When bixbyite-type Yb2S3 is calculated with r2SCAN+rVV10, the volume is 24.3 Å³ per atom. Experiment gives Yb2S3 (R-3c) a volume of 23.80 Å³/atom (293 K, diffraction).